Calculated properties

When InGa5B2P8 (No. 160) is calculated with r²SCAN+SOC, the enthalpy of formation is -0.3 eV atom⁻¹.

When Ba2AgIn (P4/mmm) is calculated with r²SCAN, the bandwidth of hyperbolic dispersion is 0.00 eV and the mean interband ε″ (800–2500 nm) is 26.

When amorphous S81Te14Ge5 is calculated with r²SCAN with HSE06's shift (remark: a learned potential made the glass; this method failed a lab check: Tauc gap, between like materials), the calculated optical band gap (Tauc) is 1.369 eV.

We ran HSE06 on Ce3Nd4SmN8 (R-3m) (remark: 4f levels left out) and found that its calculated band gap E_g is 0.0 eV.

When a (110) slab of Al2SiTe (No. 122) (6.3 Å thick film) is calculated with HSE06, the surface ionization energy is 5.4 eV.

We ran r²SCAN+rVV10 on K3Sm3HfS8 (No. 166) and found that its V_zz at the K nucleus is -1.88 ×10²¹ V/m², its (V_xx − V_yy)/V_zz at the K site is 0.08, its K quadrupolar coupling magnitude is 2.75 MHz, its highest pure quadrupole resonance frequency of potassium is 1.37 MHz, its V_zz at the Hf nucleus is 1.79 ×10²¹ V/m² and its (V_xx − V_yy)/V_zz at the Hf site is 0.00.

We ran PBEsol+U on CrAlCl6 (R-3) and found that its effective mass of electrons is 1.71 mₑ.

We ran r²SCAN on Rh2CoSb (No. 139) and found that its mean Bader basin volume V_Bader of Rh is 15.8 Å3, its mean Bader basin volume V_Bader of Co is 10.8 Å3 and its mean Bader basin volume V_Bader of Sb is 15.9 Å3.

We ran r²SCAN on SrGaNbO5 (No. 15) and found that its stiffness matrix element C46 is 26.7 GPa.

We ran r²SCAN on K2SiAs2 (No. 72) and found that its rigidity modulus is 12 GPa and its Young's modulus (Y) is 31 GPa.

When RhNbO4 (No. 109) is calculated with r²SCAN, without spin-orbit coupling, over all directions, the effective mass of electrons is 2.27 mₑ.

When LaNiAl9 (P63/mmc) is calculated with r²SCAN, the V_zz at the La nucleus is -4.19 ×10²¹ V/m², the (V_xx − V_yy)/V_zz at the La site is 0.00, the La quadrupolar coupling magnitude is 20.8 MHz, the highest pure quadrupole resonance frequency of lanthanum is 4.47 MHz, the V_zz at the Ni nucleus is 0.28 ×10²¹ V/m² and the (V_xx − V_yy)/V_zz at the Ni site is 0.00.

When alpha-trilithium hexafluoroaluminate (evaluated at temperature T = 300 K) is calculated with r²SCAN, the κ_L,a is 2.0 W m⁻¹ K⁻¹, the κ_ph ∥ b is 2.6 W m⁻¹ K⁻¹ and the LTC along the c-axis is 3.0 W m⁻¹ K⁻¹.

When amorphous Si0.74B0.26O0.45N0.95 is calculated with r²SCAN with HSE06's shift (remark: a learned potential made the glass), the calculated optical band gap (Tauc) is 4.908 eV and the optical constant n at 633 nm is 1.862.

We ran r²SCAN on the a-SiO2/a-HfO2 interface with Nb–B oxide interlayer (cation ratio 75:25) (remark: a learned potential made the glass) and found that its V_th shift is -0.247 V, its Δt (thickness added to the stack) is 3.07 Å and its formation energy E_f per cation (crystalline oxide reference) is 0.024 eV.

When Li3AuGa2 (No. 141) is calculated with r²SCAN, the Re(ε) at 633 nm is -11 and the imaginary permittivity ε″ at 633 nm is 7.0.

We ran r²SCAN with HSE06 band edges on Ti vacancy in In2TiO5 (Pnma) and found that its number of unpaired electrons (q = +4) is 0.00, its number of unpaired electrons (q = +3) is 1, its number of unpaired electrons (q = +2) is 0.00, its number of unpaired electrons (q = +1) is 1, its number of unpaired electrons (q = 0) is 2 and its number of unpaired electrons (q = -1) is 1.

In the lab, KTaO3 (cubic perovskite, Pm-3m) shows a Debye temperature of 594 K (from elastic constants). When KTO (No. 148) is calculated with r²SCAN, the polycrystalline shear wave velocity is 2.520 km s⁻¹ and the elastic-constant Debye temperature T_D is 338.1 K.

We ran PET-OMAD-S (machine-learned potential) on TiNbWAl (I4/mmm) and found that its Hill shear modulus is 69.99 GPa, its VRH-averaged elastic modulus E is 182.8 GPa, its ω_max(Γ) of the simulation cell is 332.7 cm^-1, its excess enthalpy over a mechanical mixture of P4/mmm Ti2WAl and P4/mmm Nb2WAl is -20.39 meV atom⁻¹, its ν (Hill average) is 0.305 and its polycrystalline longitudinal sound velocity is 5.263 km s⁻¹.

As measured, Cu3Sn (Cmcm) has a volume of 14.27 Å³/atom (293 K, diffraction). When Cu3Sn (No. 51) is calculated with PBEsol, the volume is 14 Å3/atom.

We ran HSE06 on aluminum-site boron adjacent to nitrogen-site carbon in wurtzite aluminum nitride (No. 186) and found that its (0/+2) transition level above the valence band is 1.13 eV, its (0/+2) transition level below the conduction band is 4.47 eV, its (-1/0) acceptor level above the valence band is 2.00 eV and its (-1/0) acceptor level below the conduction band is 3.60 eV.

When Rb2AgAuTe2 (No. 187) is calculated with LDA (remark: doubtful: it includes the strain energy of another functional's geometry), the enthalpy of formation is -0.6 eV atom⁻¹.

When barium bismuth niobate (No. 139) is calculated with r²SCAN (remark: has imaginary modes; without LO-TO splitting), the highest phonon wavenumber at q = 0 (without LO–TO splitting) is 795 cm^-1.

We ran r²SCAN on the (10-11) surface of Nb2AlB6 (P6/mmm) and found that its work function is 4.4 eV.